{"formula": "AlBTaTi2", "sg": "P4/mmm, no. 123", "xc": "HSEsol", "elastic constant C33 [GPa]": 419.3, "elastic constant C44 [GPa]": 87.24, "Poisson's ratio (Hill average)": 0.225, "longitudinal speed of sound in a polycrystal [km/s]": 6.844, "transverse speed of sound in a polycrystal [km/s]": 4.076, "elastic Debye temperature [K]": 542.7}
{"formula": "AuCa2P", "sg": "R3m, no. 160", "xc": "optB88-vdW", "elastic constant C33 [GPa]": 63.42, "elastic constant C44 [GPa]": 17.38, "Poisson's ratio (Hill average)": 0.308, "longitudinal speed of sound in a polycrystal [km/s]": 3.694, "transverse speed of sound in a polycrystal [km/s]": 1.946, "elastic Debye temperature [K]": 217.1}
{"formula": "B1 CrN", "xc": "r2SCAN+rVV10", "elastic constant C33 [GPa]": 627, "elastic constant C44 [GPa]": 160, "elastic constant C66 [GPa]": 160}
{"formula": "Hf2NbS3Te3", "sg": "P3m1, no. 156", "xc": "rVV10", "elastic constant C33 [GPa]": 46.53, "elastic constant C44 [GPa]": 11.87, "Poisson's ratio (Hill average)": 0.243}
{"formula": "akimotoite (MgO3Si)", "measured": "C33 = 382 GPa (ilmenite, single crystal), C44 = 106 GPa (ilmenite structure, 298 K), C66 = 152 GPa (ilmenite, single crystal)", "xc": "vdW-DF-cx", "elastic constant C33 [GPa]": 344, "elastic constant C44 [GPa]": 102, "elastic constant C66 [GPa]": 144}
{"formula": "rhombohedral Sb", "measured": "C33 = 42.7 GPa (single crystal, 293 K, ultrasonic), C44 = 39.3 GPa (single crystal, 295 K), C66 = 34.2 GPa (single crystal, 298 K)", "xc": "revPBE", "elastic constant C33 [GPa]": 25.3, "elastic constant C44 [GPa]": 22.0, "elastic constant C66 [GPa]": 29.9}
{"formula": "NV2Zr", "sg": "P4/nmm, no. 129", "xc": "PBEsol", "elastic constant C33 [GPa]": 363.5, "elastic constant C44 [GPa]": 32.48, "Poisson's ratio (Hill average)": 0.351, "longitudinal speed of sound in a polycrystal [km/s]": 6.851, "transverse speed of sound in a polycrystal [km/s]": 3.281, "elastic Debye temperature [K]": 470.2}
{"formula": "LaLiS8Y4", "sg": "I-4, no. 82", "xc": "PBEsol", "elastic constant C33 [GPa]": 158.9, "elastic constant C44 [GPa]": 35.81, "highest zone-centre vibration of the computed cell [cm⁻¹]": 309.1, "Poisson's ratio (Hill average)": 0.278, "longitudinal speed of sound in a polycrystal [km/s]": 5.469, "transverse speed of sound in a polycrystal [km/s]": 3.034}
{"formula": "S2Zr", "sg": "P63mc, no. 186", "case": "cell parameters taken from ZrSe2", "xc": "HSE06+D3(BJ)", "elastic constant C33 [GPa]": 13.41, "elastic constant C44 [GPa]": 4.93, "Poisson's ratio (Hill average)": 0.164}
{"formula": "diopside (CaMgO6Si2)", "xc": "HSEsol", "elastic constant C33 [GPa]": 282, "elastic constant C44 [GPa]": 82.1, "elastic constant C66 [GPa]": 76.2}
{"formula": "cubic EuO3Ti", "measured": "C44 = 116.3 GPa (cubic perovskite, single crystal, 288 K, resonant ultrasound spectroscopy)", "xc": "r2SCANh", "elastic constant C33 [GPa]": 373, "elastic constant C44 [GPa]": 117, "elastic constant C66 [GPa]": 117}
{"formula": "cyanospinel C4HgK2N4", "xc": "r²SCAN", "elastic constant C33 [GPa]": 22.3, "elastic constant C44 [GPa]": 2.1, "elastic constant C66 [GPa]": 2.1}
{"formula": "Nb2MoGe2", "sg": "P4/mbm", "xc": "HSEsol", "elastic constant C33 [GPa]": 302.4, "elastic constant C44 [GPa]": 149.5, "Poisson's ratio (Hill average)": 0.271, "longitudinal speed of sound in a polycrystal [km/s]": 6.460, "transverse speed of sound in a polycrystal [km/s]": 3.623, "elastic Debye temperature [K]": 479.4}
{"formula": "AgBaGa3", "sg": "I4mm, no. 107", "xc": "PBEsol", "elastic constant C33 [GPa]": 85.88, "elastic constant C44 [GPa]": 36.65, "Drude plasma energy (mean over directions) [eV]": 5.430, "Drude plasma energy (in the basal plane) [eV]": 5.854, "resistivity times mean free path, ρλ (mean over directions) [10⁻¹⁶ Ω m²]": 13.07, "resistivity times mean free path, ρλ (in the basal plane) [10⁻¹⁶ Ω m²]": 11.02}
{"formula": "Br6K2RbSc", "sg": "R3, no. 146", "xc": "PBEsol", "elastic constant C33 [GPa]": 14.64, "elastic constant C44 [GPa]": 6.66, "Poisson's ratio (Hill average)": 0.347, "longitudinal speed of sound in a polycrystal [km/s]": 2.564, "transverse speed of sound in a polycrystal [km/s]": 1.240, "elastic Debye temperature [K]": 124.7}
{"formula": "GeSi7", "sg": "P-4m2", "xc": "PBEsol", "elastic constant C33 [GPa]": 151.2, "elastic constant C44 [GPa]": 72.85, "Poisson's ratio (Hill average)": 0.227, "Vickers hardness (empirical estimate) [GPa]": 9.143, "longitudinal speed of sound in a polycrystal [km/s]": 7.902, "transverse speed of sound in a polycrystal [km/s]": 4.696}
{"formula": "NaCaB5O6(OH)6·5H2O", "sg": "P-1", "xc": "r2SCAN+D3", "elastic constant C33 [GPa]": 70.2, "elastic constant C44 [GPa]": 19.2, "elastic constant C66 [GPa]": 13.8}
{"formula": "AgInN2Ti4", "sg": "P-6m2, no. 187", "xc": "PBEsol", "elastic constant C33 [GPa]": 270.5, "elastic constant C44 [GPa]": 57.46, "Poisson's ratio (Hill average)": 0.280, "longitudinal speed of sound in a polycrystal [km/s]": 6.164, "transverse speed of sound in a polycrystal [km/s]": 3.408, "elastic Debye temperature [K]": 473.5}
{"formula": "CrOCl", "sg": "Pmmn", "xc": "r2SCAN+D4", "elastic constant C33 [GPa]": 30.5, "elastic constant C44 [GPa]": 12.3, "elastic constant C66 [GPa]": 62.1}
{"formula": "AgInLa6Zn4", "sg": "I4/mmm, no. 139", "xc": "PBEsol", "elastic constant C33 [GPa]": 67.45, "elastic constant C44 [GPa]": 33.45, "Poisson's ratio (Hill average)": 0.318, "longitudinal speed of sound in a polycrystal [km/s]": 3.435, "transverse speed of sound in a polycrystal [km/s]": 1.776, "elastic Debye temperature [K]": 199.6}
{"formula": "Mg2InSbO6", "sg": "R3", "xc": "optPBE-vdW", "elastic constant C33 [GPa]": 239.4, "elastic constant C44 [GPa]": 74.96, "Poisson's ratio (Hill average)": 0.275, "longitudinal speed of sound in a polycrystal [km/s]": 6.797, "transverse speed of sound in a polycrystal [km/s]": 3.787, "elastic Debye temperature [K]": 554.0}
{"formula": "CNb2Sn MAX phase", "xc": "vdW-DF-cx", "elastic constant C33 [GPa]": 274, "elastic constant C44 [GPa]": 110, "elastic constant C66 [GPa]": 82.9}
{"formula": "C6NbTa4Ti", "sg": "P3m1, no. 156", "xc": "PBEsol", "elastic constant C33 [GPa]": 570.1, "elastic constant C44 [GPa]": 258.8, "Poisson's ratio (Hill average)": 0.220, "longitudinal speed of sound in a polycrystal [km/s]": 7.213, "transverse speed of sound in a polycrystal [km/s]": 4.324, "elastic Debye temperature [K]": 644.5}
{"formula": "Ge2MoRu3", "sg": "P4/mmm, no. 123", "xc": "PBEsol", "elastic constant C33 [GPa]": 396.6, "elastic constant C44 [GPa]": 100.6, "Poisson's ratio (Hill average)": 0.314, "longitudinal speed of sound in a polycrystal [km/s]": 6.148, "transverse speed of sound in a polycrystal [km/s]": 3.200, "elastic Debye temperature [K]": 445.3}